DFT results

Task: estimate the r²SCAN+rVV10 with independent particles and G0W0's gap result for beta-strontium hafnium sulfide (gap: G0W0, wavelength: 248, thickness: 500).
Answer: spread of the onset of absorption between polarisations 0.03 eV, absorption coefficient at 248 nm 105.92 per μm, limiting solar efficiency of a film 500 nm thick 8.4 % and electronic permittivity by independent particles 6.73

Task: estimate the r²SCAN+rVV10 result for Rb₂NpTaS₆ in R-3m.
Answer: magnetic moment 0.0 μB/atom

Task: estimate the HSE06 result for rock-salt SnTe in Fm-3m (+3% uniaxial strain along [110]).
Answer: theoretical band gap 0.0 eV
As measured, unstrained SnTe (rock salt, Fm-3m) has a band gap of 0.18 eV.

Task: estimate the r²SCAN result for La4CoSn2 in P21/m.
Answer: theoretical band gap with spin-orbit coupling 0.00 eV

Task: estimate the PET-OMAD-S (machine-learned potential) result for YAgGe in P6₃mc.
Answer: volume 20 Å³/atom

Q: What does r²SCAN+rVV10 give for tetragonal Nb₅Te₄ (110) grown on TiSi₂ (010) (Fddd), coincidence cell 3?
A: The work of separation is 1.23 J/m², the shortest distance across is 2.55 Å and the contact potential is -0.294 eV.

Q: What does r²SCAN give for Ti₆IrBi in Pm-3 (+1% (001) biaxial strain)?
A: The lowest optical phonon at the zone centre (negative if imaginary) is 92.73 cm⁻¹.

Q: What does r²SCAN give for cubic perovskite RbHgF₃?
A: The bulk modulus is 60 GPa.

Task: estimate the r²SCAN+rVV10 result for orthorhombic BaTiO₃ (010) grown on cubic AgI (110).
Answer: work of separation 0.443 J/m², shortest distance across 2.20 Å and interface dipole -1.24 eV

Task: estimate the MACE-MPA-0 (machine-learned potential) result for SrCuAgGeSSe₃ in P1.
Answer: lowest optical phonon at the zone centre (negative if imaginary) 32.78 cm⁻¹

Q: What does r²SCAN+U give for Mg16Ni21O40 in C2/m?
A: The shear modulus is 111 GPa and the Young's modulus is 276 GPa.

Q: What does HSE06 give for Mg4Pt5Sn6 in Cm?
A: The density of states within about 0.4 eV of the Fermi level is 0.339 states/eV per atom.

Task: estimate the r²SCAN result for SrPdAgSi₂ in I-4m2.
Answer: shear modulus 47.0 GPa, Young's modulus 121 GPa, Poisson ratio 0.29, density 6.19 g/cm³, hydrostatic bulk modulus 94.1 GPa and universal anisotropy index 0.18

Q: What does rev-vdW-DF2 give for Hf₂TaSe₆ in R-3?
A: The volume is 24 Å³/atom.

Task: estimate the PBEsol result for Ga₃Al₃P₂Sb₄ in P3m1 (ε_[11-20] = -0.75%, uniaxial).
Answer: theoretical band gap 0.0 eV

Task: estimate the r²SCAN with HSE06 band edges result for Sb on the Na site (SbNa) in Na₃SbO₃ in I-43m (growth conditions most conducive to defect formation).
Answer: formation energy with Fermi level at valence band top (charge +3) -0.57 eV, formation energy with Fermi level at valence band top (charge +2) -0.89 eV, formation energy with Fermi level at valence band top (charge +1) 0.24 eV, formation energy with Fermi level at valence band top (charge 0) 2.28 eV and formation energy with Fermi level at valence band top (charge -1) 5.42 eV